- HfCo2 (MgCu2 type, Fd-3m, 24 atoms per cell): unit cell volume (experimental) 329.7 Å³, or 13.74 Å³ per atom
- Cr3SnN (Pm-3m, Z = 1): unit cell volume (experimental) 62.76 Å³, or 12.55 Å³ per atom